Simulation summary

tetragonal Ag5Sb4 in I4/mmm | r²SCAN | atomic volume: 21.9 Å³ per atom
9R-BaRuO3 in R-3m | HSE | atomic volume: 13.5 Å³ per atom [measured: volume = 13.78 Å³/atom (diffraction)]
Pt2Pd3Ni3 in Pmmm | HSE (remark: doubtful) | atomic volume: 14.0 Å³ per atom
V2Re in P-3m1 | r²SCAN | atomic volume: 13.5 Å³ per atom